Computed values

Compound	Symmetry	System	measured	Method	Result
Hf4ZrSnN8	Amm2	+1.2% uniaxial deformation along [010]	-	DFT-PBEsol	V/N 12.0 Å³/atom
Cu(OH)F	P21/c	-	-	r2SCAN+rVV10	magnetic moment 0.00 Bohr magnetons per atom
Rb3Co(NO3)Cl4	Pnma	-	-	r2SCAN+U	avg. spin mag. moment per Co (own + induced) 3 μ_B
SrO	Pm-3m	-	-	DFT (r2SCAN)	average Bader volume of Sr 15.2 Å^3; average Bader volume of O 14.7 Å^3
NbAuLi	Cmme	at the lattice parameters of NbAuAg	-	hybrid DFT (HSE06)	density of states within about 0.2 eV of the Fermi energy 0.345 states/eV per atom
SrSn2Te3	Immm	-	-	r2SCAN+rVV10	formation energy -0.83 eV per atom
α-TeO2	P41212	-1% isotropic strain within the (110) plane	unstrained TeO2 (P41212): refractive index = 2.26 (at 633 nm); unstrained TeO2 (alpha, tetragonal paratellurite, P41212): electronic permittivity = 5.38 (single crystal, along c, 300 K, FT-IR reflectance)	DFT (r2SCAN)	frequency of the lowest Γ-point optical mode (negative values denote imaginary frequencies) 59.01 cm⁻¹; average high-frequency dielectric constant 5.106; static refractive index n(0) averaged over directions 2.260
GaGeSb2	R-3m	-	-	WC	density of states within about 0.2 eV of the Fermi energy 0.510 states/eV per atom; mean Fermi velocity ⟨v_F⟩ 11.08 10⁵ m/s